Within r2SCAN, B3KO6Zn (space group P-1, triclinic) is found to have a constant-volume heat capacity at 50 K of 33 J/(mol K), a constant-volume heat capacity at 100 K of 75 J/(mol K), a constant-volume heat capacity at 200 K of 125 J/(mol K), a constant-volume heat capacity at 298 K of 163 J/(mol K), a constant-volume heat capacity at 600 K of 226 J/(mol K) and a constant-volume heat capacity at 1000 K of 253 J/(mol K).
AlGdO3 perovskite (space group Pnma, orthorhombic) was studied in r2SCAN, quasi-harmonic to first order, at constant pressure, with the electrons' part, if any, where its r2SCAN-calculated heat capacity Cp at 300 K equals 93.0 J/(mol K).
a-GeSiSe (atomic ratio Ge:Si:Se = 29:18:53) was studied in r2SCAN+rVV10 (remark: a learned potential made the glass), where its phonon entropy S_ph (T = 300 K) equals 4.41 k_B per atom and its zero-point vibrational energy equals 33.6 meV per atom.
Rh2AgGa2 (space group P4/mbm) was studied in PBEsol+DMFT, where its Sommerfeld constant equals 5.130 mJ/(mol K²).
CoTa7 (space group Pm-3, cubic) was studied in PBEsol+DMFT, where its Sommerfeld constant equals 23.680 mJ/(mol K²).
Within r2SCAN, DyMgSn (space group I4/mmm, tetragonal) is found to have a constant-volume heat capacity at 50 K of 28.2 J/(mol K), a constant-volume heat capacity at 100 K of 53.4 J/(mol K), a constant-volume heat capacity at 200 K of 68.1 J/(mol K), a constant-volume heat capacity at 298 K of 71.7 J/(mol K), a constant-volume heat capacity at 600 K of 74.1 J/(mol K) and a constant-volume heat capacity at 1000 K of 74.4 J/(mol K).
monoclinic NiP2 (space group C2/c) was studied in r2SCAN, where its constant-volume heat capacity at 50 K equals 7.5 J/(mol K), its constant-volume heat capacity at 100 K equals 24.9 J/(mol K), its constant-volume heat capacity at 200 K equals 50.4 J/(mol K), its constant-volume heat capacity at 298 K equals 61.5 J/(mol K), its constant-volume heat capacity at 600 K equals 71.1 J/(mol K) and its constant-volume heat capacity at 1000 K equals 73.5 J/(mol K). In experiments on NiP2 (cubic pyrite type, Pa-3), the heat capacity is 66.96 J/(mol K) (ceramic, 303.64 K, calorimetry with 4He cooling).
Within r2SCAN, C2FSc4 (space group R-3m, rhombohedral) is found to have a ΔE_hull of 30 meV per atom, a cohesive energy per atom of 5.91 eV/atom, a D(E_F) of 0.49 per eV per atom, a bare linear specific-heat coefficient γ_b of 8.12 mJ/(mol K²) and a density ρ of 3.51 g cm⁻³.
Within r2SCAN+rVV10, Mn3Rb2Se4 (space group Ibam, orthorhombic) is found to have a phonon entropy S_ph(50 K) of 61.2 J/(mol K), a phonon entropy S_ph(100 K) of 152.1 J/(mol K), a phonon entropy S_ph(200 K) of 282.6 J/(mol K), a phonon entropy S_ph(298 K) of 366.3 J/(mol K), a phonon entropy S_ph(600 K) of 520.2 J/(mol K) and a phonon entropy S_ph(1000 K) of 633.6 J/(mol K).
Within r2SCAN+rVV10, NaCl-type BiTm (remark: 4f levels left out) is found to have a ΔE_hull of 0.0 meV per atom, a D(E_F) of 0.11 per eV per atom, a bare linear specific-heat coefficient γ_b of 0.54 mJ/(mol K²), a density ρ of 10.56 g cm⁻³ and a formation energy E_f calculated with spin–orbit coupling (SOC) of -1.024 eV/atom.
Within r2SCAN+rVV10, AgBa2Se5Zr (space group Cmc21, orthorhombic) is found to have a ΔE_hull of 78 meV per atom, a cohesive energy per atom of 4.59 eV/atom, a D(E_F) of 0.38 per eV per atom, a bare linear specific-heat coefficient γ_b of 8.10 mJ/(mol K²) and a density ρ of 5.76 g cm⁻³.
amorphous Nb68Ti32 oxide was studied in r2SCAN+rVV10 (remark: a learned potential made the glass), where its phonon entropy S_ph (T = 300 K) equals 2.26 k_B per atom and its zero-point vibrational energy equals 72.4 meV per atom.
Au2Cu3Zn3 (space group Pmmm, orthorhombic) was studied in r2SCAN, where its ΔE_hull equals 15 meV per atom, its cohesive energy per atom equals 3.01 eV/atom, its D(E_F) equals 0.28 per eV per atom, its bare linear specific-heat coefficient γ_b equals 5.20 mJ/(mol K²), its density ρ equals 11.72 g cm⁻³ and its formation energy E_f calculated with spin–orbit coupling (SOC) equals -0.149 eV/atom.
Within r2SCAN, Rh2Te (space group Pnma) is found to have a ΔE_hull of 88 meV per atom, a cohesive energy per atom of 4.56 eV/atom, a D(E_F) of 0.26 per eV per atom, a bare linear specific-heat coefficient γ_b of 1.86 mJ/(mol K²), a density ρ of 10.96 g cm⁻³ and a formation energy E_f calculated with spin–orbit coupling (SOC) of -0.161 eV/atom.
Within PBEsol+DMFT, 1T-NbSe2 is found to have a Sommerfeld constant of 4.773 mJ/(mol K²). Experiment gives NbSe2 (2H, P63/mmc) a Sommerfeld coefficient of 18.51 mJ/(mol K²).
Within r2SCAN, Ba3Cd4La (space group P4/mmm, tetragonal) is found to have a ΔE_hull of 5 meV per atom, a cohesive energy per atom of 2.14 eV/atom, a D(E_F) of 0.62 per eV per atom, a bare linear specific-heat coefficient γ_b of 11.68 mJ/(mol K²) and a density ρ of 5.80 g cm⁻³.
ScMgCu4Sn2 (space group P4/mmm) was studied in r2SCAN, where its ΔE_hull equals 132 meV per atom, its cohesive energy per atom equals 3.66 eV/atom, its D(E_F) equals 0.25 per eV per atom, its bare linear specific-heat coefficient γ_b equals 4.72 mJ/(mol K²), its density ρ equals 7.26 g cm⁻³ and its formation energy E_f calculated with spin–orbit coupling (SOC) equals -0.177 eV/atom.
CuLaSi2 (space group Cmcm, orthorhombic) was studied in r2SCAN, where its ΔE_hull equals 3 meV per atom, its cohesive energy per atom equals 4.95 eV/atom, its D(E_F) equals 0.25 per eV per atom, its bare linear specific-heat coefficient γ_b equals 2.40 mJ/(mol K²) and its density ρ equals 5.75 g cm⁻³.
InPd5Zn4 (space group P4/mmm, tetragonal) was studied in r2SCAN, where its ΔE_hull equals 15 meV per atom, its cohesive energy per atom equals 3.46 eV/atom, its D(E_F) equals 0.34 per eV per atom, its bare linear specific-heat coefficient γ_b equals 8.0 mJ/(mol K²) and its density ρ equals 10.32 g cm⁻³.
Within r2SCAN, AlV2W3 (space group C2/m, monoclinic) is found to have a cohesive energy per atom of 6.22 eV/atom, a D(E_F) of 0.69 per eV per atom, a bare linear specific-heat coefficient γ_b of 9.78 mJ/(mol K²), a density ρ of 12.65 g cm⁻³ and a formation energy E_f calculated with spin–orbit coupling (SOC) of -0.070 eV/atom.
Co2AlGe2 (space group P3m1) was studied in r2SCAN+rVV10, harmonic, at constant volume, where its harmonic heat capacity C_V at 298 K (r2SCAN) equals 112.5 J/(mol K).
Within PBEsol+DMFT, Ga2Pd2PtRh (space group Pmc21, orthorhombic) is found to have a Sommerfeld constant of 5.580 mJ/(mol K²).
CoYZn (space group Amm2, orthorhombic) was studied in r2SCAN, where its ΔE_hull equals 146 meV per atom, its cohesive energy per atom equals 3.59 eV/atom, its D(E_F) equals 0.65 per eV per atom, its bare linear specific-heat coefficient γ_b equals 4.59 mJ/(mol K²) and its density ρ equals 6.53 g cm⁻³.
GeMgN2 (space group R-3m, rhombohedral) was studied in PBEsol, where its average linear thermal expansion coefficient at 300 K equals 9.027 ppm/K, its thermodynamic Grüneisen parameter γ_th at 300 K equals 1.663, its C_p at 300 K equals 74.32 J/(mol K) and its standard entropy at 298.15 K equals 59.12 J/(mol K).